Computed values

KAs2Se4 (space group P-1) by r²SCAN+rVV10 → formation energy from the elements -0.5 eV per atom
demicheleite-(Br) (BiSBr) (space group Pnma), on the r2SCAN+rVV10 structure by r²SCANh → computed smallest valence-to-conduction band separation at the same k-point 2.90 eV; vs experimental value: BiSBr (Pnma): smallest direct gap 2.03 eV (film, photothermal deflection spectroscopy)
NH4CdCl3-type rubidium tin iodide by r²SCAN+rVV10 → electron occupation of the 4p subshell per rubidium atom 6.0, occupied Rb 4p band centre relative to the VBM -10.77 eV, electron occupation of the 5s subshell per tin atom 2.0, occupied Sn 5s band centre relative to the VBM -5.43 eV, electron occupation of the 5p subshell per tin atom 1.7, electron occupation of the 5p subshell per iodine atom 5.4
CsH3PO3F (space group P21/c) by r²SCAN+rVV10 shifted to the HSE06 gap → n (λ = 589 nm, E at 30° to a) 1.54, RI at 589 nm (along b) 1.54, n(589 nm) at 31° from c 1.58
silica (space group R-3c) by DFT-r2SCAN → formation energy from the elements -2.9 eV per atom; vs experimental value: SiO2 (P3221): formation enthalpy -910.6 kJ/mol, or -3.146 eV/atom (298.15 K, CODATA key value)
Co3GaGe2 (space group P6/mmm) by LDA (VWN) → near-Fermi-level density of states (DOS, window half-width ≈ 0.2 eV) 0.886 states/eV per atom, electron spin polarization in an energy window around EF -22.78 %, largest local magnetic moment (spin contribution) 0.136 μ_B
BaPd4BiP2 (space group P4/mmm) by DFT-r2SCAN → minimum Pd–P interatomic distance 2.35 Å, minimum Pd–Bi interatomic distance 2.86 Å, minimum Ba–P interatomic distance 3.50 Å
C11H16ClNO2 (space group P-1) by r²SCAN+rVV10 → B/G 3.95, speed of sound (longitudinal) 3.85 km s⁻¹, shear wave velocity 1.68 km s⁻¹, average sound velocity 1.89 km s⁻¹, ΘD 272 K, glass limit of κ_lat 0.94 W/m·K
EuHP4O12 (space group P-1) by DFT-r2SCAN → elastic modulus c44 29.3 GPa, elastic modulus c55 21.0 GPa, elastic modulus c66 41.0 GPa, elastic modulus c14 4.8 GPa, elastic modulus c15 -15.4 GPa, elastic modulus c16 0.2 GPa
zinc-blende boron nitride by PBE+D3 → C33 794 GPa, C44 458 GPa, C66 458 GPa; vs experimental value: C44 480 GPa
C12H12N2O5 (space group P-1) by r²SCAN+rVV10 → average atomic basin volume of carbon from Bader analysis 8.6 Å³, average atomic basin volume of hydrogen from Bader analysis 5.8 Å³, average atomic basin volume of oxygen from Bader analysis 15.9 Å³, average atomic basin volume of nitrogen from Bader analysis 9.0 Å³
ErIrGe (space group Pnma) by DFT-r2SCAN → theoretical density 13.15 g/cm³, decomposition energy ΔEd (compound minus competing phases) -39 meV/atom, N(EF) 0.30 per eV per atom
Ta3Si2 (space group P4/mbm) by DFT-r2SCAN → net spin moment 0.0 μB per atom
Ti4V3Mn5 (space group Amm2) by DFT-r2SCAN → shear modulus G 73.0 GPa, Young's modulus E 179 GPa, ν 0.23, theoretical density 6.04 g/cm³, bulk modulus B 110 GPa, A^U 0.25
Ca2YHfAs4 (space group P2/m) by DFT-r2SCAN → R(450 nm) 30 %, R(550 nm) 37 %, R(633 nm) 36 %, R(650 nm) 37 %
Sc3Pd2Al7 (space group R-3m) by DFT-r2SCAN → computed VBM–CBM gap 0.0 eV
θ-CuGa2 (space group P4/mmm), (100) surface, ending in half a plane of Ga over Cu by DFT-r2SCAN → E_vac − EF 4.4 eV
CoUSe3 (space group Pnma) by DFT-r2SCAN → DOS(EF) (with SOC) 0.32 per eV per atom
IrBi2 (space group P21/c) by HSE06+SOC → σ/τ in the direction of maximum conductivity at zero doping and T = 300 K 0.46 ×10¹⁸ per Ω m s, σ/τ in the direction of maximum conductivity at zero doping and T = 600 K 2.5 ×10¹⁸ per Ω m s, σ/τ in the direction of maximum conductivity at zero doping and T = 900 K 6.5 ×10¹⁸ per Ω m s, relaxation-time-normalized conductivity at room temperature (undoped, second-highest principal value) 0.43 ×10¹⁸ per Ω m s, relaxation-time-normalized conductivity at 600 K (undoped, second-highest principal value) 2.4 ×10¹⁸ per Ω m s, relaxation-time-normalized conductivity at 900 K (undoped, second-highest principal value) 6.5 ×10¹⁸ per Ω m s
stannite-type silver zinc tin sulfide, O replacing S (O_S), on 1 of 16 sublattice sites by vdW-DF3-opt1 → computed E_LUMO − E_HOMO 0.000 eV
ordered GaGeTe0.5Se0.5 (space group R3m) by r²SCAN+D4 → formation energy from the elements -0.4 eV per atom
LaGaSe2 (space group Pm) by r²SCAN+rVV10 → splitting of the top two valence bands 1.85 eV
AlNbO4 (space group P2/c) by DFT (LDA) (remark: doubtful: it includes the strain energy of another functional's geometry) → ΔE relative to C2/m -3.09 meV/atom
Ca2Ir4Ge3Sb (space group P-4m2) by DFT-r2SCAN → elastic modulus c11 181 GPa, elastic modulus c12 121 GPa, elastic modulus c13 120 GPa, elastic modulus c33 205 GPa, elastic modulus c44 44.7 GPa, elastic modulus c66 57.9 GPa
CrIr4Ga3 (space group P4/mmm) by DFT-r2SCAN → formation energy from the elements -0.4 eV per atom
SrMgAu (space group P-62m) by DFT-r2SCAN → light transmittance τv of a 10 nm layer 38 %, width of the energy range where the principal components of Re ε differ in sign 0.00 eV, interband ε2 averaged over 800–2500 nm 34
GdYCu2O2Te2 (space group P4mm) by DFT-r2SCAN → hole eff. mass (ab plane) 0.39 m0, c-axis hole mass mh,c 2.3 m0
Tb3Au3Ga8 (space group Immm) by DFT-r2SCAN → resistivity–mean free path product along the worst axis 41.0 ×10⁻¹⁶ Ω m²
WC-type MoN (space group P-6m2), dilute Cr solute by DFT-r2SCAN (remark: it replaces Mo) → enthalpy of solution at saturation 0.08 eV, ΔV on adding the solute -1.7 Å³ per solute atom, solute magnetic moment 2.5 μ_B
MgCuGa2 (space group R3m) by DFT-r2SCAN → width of the energy range where the principal components of Re ε differ in sign 0.00 eV, interband ε2 averaged over 800–2500 nm 28
actinium chloride (space group P63/m), interstitial Cl (Cl_i) by r²SCAN+rVV10 with HSE06 band edges (remark: further charges may be stable) → no-phonon line energy for electron trapping by the defect in charge state 0 3.20 eV, mean phonon energy ħω for electron capture at q = 0 23 meV, emission maximum assuming radiative electron capture by a center of charge 0 2.10 eV
AuAlS2(010) slab (space group P2/c), film thickness 14.1 Å by HSE03 → computed Eg (direct) 2.178 eV